## Ta2AgAl5 (space group No. 123)
PBEsol results
theoretical bandgap energy: 0.0 eV

## LiMnAs (space group No. 129)
HSE06 results
theoretical bandgap energy: 1.4 eV

## Pa3Pt2Cd4 (space group No. 189)
r2SCAN results
theoretical bandgap energy: 0.0 eV

## ZrSnS4 (space group No. 65)
SCAN results
theoretical bandgap energy: 0.0 eV

## rock-salt LiBr (space group Fm-3m)
GW (G0W0 from PBE) results
theoretical bandgap energy: 7.3 eV
experiment: band gap = 7.6 eV

## U4Os7Be6 (space group No. 229)
r2SCAN results
theoretical bandgap energy: 0.0 eV

## AgCuAl3 (space group No. 156)
PW91 results
theoretical bandgap energy: 0.0 eV

## ordered AlSb0.75P0.25 (space group No. 215)
GLLB-SC results
theoretical bandgap energy: 1.7 eV

## La3MgAlS7 (space group P63)
HSE06 results
theoretical bandgap energy: 3.4 eV

## TiSb2O6 (space group No. 143)
HSE06 results
theoretical bandgap energy: 2.8 eV

## VCr (space group No. 221)
LDA results
theoretical bandgap energy: 0.0 eV

## OsInGa2 (space group No. 102)
HSE06 results
theoretical bandgap energy: 1.0 eV

## Sb2Se2Te, free-standing 2D crystal, two layers, parallel, Se over Se
HSE06 results
theoretical bandgap energy: 0.5 eV

## HfZr2CN2 (space group P3m1)
LDA (VWN) results
theoretical bandgap energy: 0.0 eV

## Mn7Cl12 (space group No. 164)
r2SCAN+U+rVV10 results
theoretical bandgap energy: 2.1 eV

## orthorhombic LaTaO4
PBE results
theoretical bandgap energy: 3.5 eV

## GaSb-I
LAK results
theoretical bandgap energy: 0.2 eV
experiment: band gap = 0.67 eV (direct)

## half-Heusler ScNiSb (space group No. 216), +0.5% biaxial strain in the (111) plane
HSE06 results
theoretical bandgap energy: 0.4 eV
experiment: unstrained ScNiSb (F-43m): band gap = 0.38 eV (Arrhenius fit of resistivity)

## AgSbP2 (space group No. 122)
HSE06 results
theoretical bandgap energy: 0.3 eV

## Ga3P2As (space group No. 119)
HSE06@PBE results
theoretical bandgap energy: 2.1 eV

## NaCaCo2F7 (space group No. 74)
r2SCAN+U results
theoretical bandgap energy: 3.7 eV

## Na4FeO4 (space group No. 2)
PBE results
theoretical bandgap energy: 0.8 eV

## Cd2(CN2)F2 (space group No. 10)
r2SCAN results
theoretical bandgap energy: 2.2 eV

## SrGaGeH (space group P3m1), +1.5% biaxial strain in the (0001) plane
mBJ results
theoretical bandgap energy: 0.9 eV

## Rb3SbBrCl5 (space group No. 1)
DD-RSH-CAM with spin-orbit coupling results
theoretical bandgap energy: 5.5 eV

## ordered ZnSe0.5Te0.5 (space group No. 115), at 6 GPa
PBE0@PBE results
theoretical bandgap energy: 2.8 eV
experiment: ZnSe0.5Te0.5 (alloy, F-43m) at ambient pressure: band gap = 2.3 eV

## ordered Si0.5Ge0.5O2 (space group No. 20)
PBE0 results
theoretical bandgap energy: 7.1 eV

## alpha-B (space group R-3m), at 10 GPa
optB88-vdW results
theoretical bandgap energy: 1.3 eV
experiment: B (phase not stated) at ambient pressure: band gap = 1.55 eV (298 K)

## LiMgGa (space group P3m1)
PBEsol results
theoretical bandgap energy: 0.0 eV

## wurtzite CdTe
LDA results
theoretical bandgap energy: 0.6 eV
experiment: CdTe (P63mc): band gap = 1.47 eV (film, UV-Vis absorption)

## NaBaSb (space group P-62m)
HSE06 results
theoretical bandgap energy: 1.4 eV

## Ca3Fe3O8 (space group No. 8)
r2SCAN+U results
theoretical bandgap energy: 0.4 eV